First-principles data

Within DD-RSH-CAM, NaAgAl2S4 (space group I-4, no. 82) is found to have a calculated band gap of 4.5 eV.

CaRuPb2O6 (space group R-3, no. 148) was studied in DFT (LDA), where its calculated band gap equals 0.0 eV.

Within hybrid DFT (HSE06), Ca2FeH6 (space group Fm-3m) is found to have a calculated band gap of 3.9 eV.

HfNbTa2Ge2 (space group Cmcm, no. 63) (under 5 GPa) was studied in hybrid DFT (HSE06), where its calculated band gap equals 0.0 eV.

Within DD-r²SCANH, PtSnSeS2 (space group C2/m, no. 12) is found to have a calculated band gap of 2.1 eV.

Within r²SCAN+rVV10, K2MnHfSe4 (space group P2/m, no. 10) is found to have a calculated band gap of 0.7 eV.

Within TASK, ordered In0.8Ga0.2N (space group I-4, no. 82) is found to have a calculated band gap of 0.7 eV. Experimentally, In0.8Ga0.2N (alloy, P63mc) has a band gap of 0.98 eV (film, 10 K, photoluminescence).

Tl2HSeBr (space group P21/m) was studied in r²SCAN+rVV10, where its calculated band gap equals 1.9 eV.

Ag(AsF6)F (space group Pnma, no. 62) was studied in hybrid DFT (HSE06), where its calculated band gap equals 2.9 eV.

Cr2Mn3Ga (space group P4/mmm, no. 123) was studied in OFR2, where its calculated band gap equals 0.0 eV.

Li2CdSiSe3Te (space group Cm) was studied in LMBJ, where its calculated band gap equals 2.3 eV.

Within hybrid DFT (HSE06), Li2SiSe3 (space group Cmc2_1, no. 36) is found to have a calculated band gap of 3.3 eV.